DFT results

formula, space group, case, functional, remark, result, measured
Bi2O3, R3m, -, AFQMC, -, energy of cohesion 3.844 eV per atom, Bi2O3 (P21/c): cohesive energy = 3.61 eV per atom (heats of formation)
BaAl₂GeS₆, "P1, triclinic", -, r2SCAN, -, energy above hull (E_hull) 6 meV/atom; energy of cohesion 4.41 eV per atom; crystallographic density D_x 3.22 g/cm^3, -
CuGaSe₂, "P3m1, trigonal", -, r2SCAN, -, 3d-projected electron count per Cu site in the occupied bands 9.8; occupied Cu 3d band center relative to the Fermi level -2.37 eV; 4s-projected electron count per Ga site in the occupied bands 1.1; occupied Ga 4s band center relative to the Fermi level -8.29 eV; 4p-projected electron count per Ga site in the occupied bands 1.6; 4p-projected electron count per Se site in the occupied bands 4.6, -
BaNiAu₁₁, "C2/m, monoclinic", -, r2SCAN, -, Ba-5d N(E_F) per eV per Ba atom 0.27; Ni-3d N(E_F) per eV per Ni atom 1.13; Au-5d N(E_F) per eV per Au atom 0.076, -
Bi2MgO6, P42/mnm, -, HSE06, -, calculated band gap 1.21 eV, "band gap = 1.66 eV (trirutile, powder, UV-Vis diffuse reflectance)"
chalcopyrite CdGeAs₂, -, temperature: 300, r2SCAN, -, "maximum directional lattice thermal conductivity at 300 K from the Boltzmann transport equation with r2SCAN 7.37 W m-1 K-1; κ_L (avg., isotopically pure, 300 K, r2SCAN-BTE) 7.34 W m-1 K-1; four-phonon scattering fraction for heat-carrying modes at 300 K from the Boltzmann transport equation with r2SCAN 13.2 %; phonon MFP at 50% of cumulative κ_L at 300 K from the Boltzmann transport equation with r2SCAN 239.7 nm; BTE-calculated LTC along the a axis at 300 K using r2SCAN 7.20 W m-1 K-1; b-axis lattice thermal conductivity at 300 K from the Boltzmann transport equation with r2SCAN 7.20 W m-1 K-1", "thermal conductivity = 4.18 W/(m K) (single crystal, in the basal plane)"
Na3NbF7, Cm, -, r2SCAN, -, valence-band effective DOS at 300 K 1.6e+21 cm^-3, -
ZrTaNbIr, "F4̄3m, cubic", -, r2SCAN, -, plasma energy ħω_p 4.80 eV; Fermi velocity v_F (rms) 4.44 ×10⁵ m/s; λ × ρ_0 10.9 ×10⁻¹⁶ Ω m², -
BiScO₄, "P2/c, monoclinic", CB electrons, HSE06+SOC, -, maximum S²σ/τ at 300 K for abs(S) ≥ 100 μV/K 2.8 ×10¹⁰ W/(m K² s); maximum S²σ/τ at 600 K for abs(S) ≥ 100 μV/K 12 ×10¹⁰ W/(m K² s), -
Mg2ZnS3, Cmc21, -, an estimate of the branch point (r2SCAN+rVV10), -, E_CNL − E_V 2.14 eV, -
Nd₃BeCrS₇, "P6₃, hexagonal", -, r2SCAN and HSE06, signs depend on the cell's orientation, piezoelectric strain tensor component d14 -3.1 pC/N; piezoelectric strain tensor component d15 5.5 pC/N; piezoelectric strain tensor component d31 4.6 pC/N; piezoelectric strain tensor component d33 -12.3 pC/N, -
Zr₂RhZn₃, "R3̄m, rhombohedral", -, r2SCAN, -, magnetic moment at the Zr site 0.48 Bohr magnetons; magnetic moment at the Rh site -0.04 Bohr magnetons, -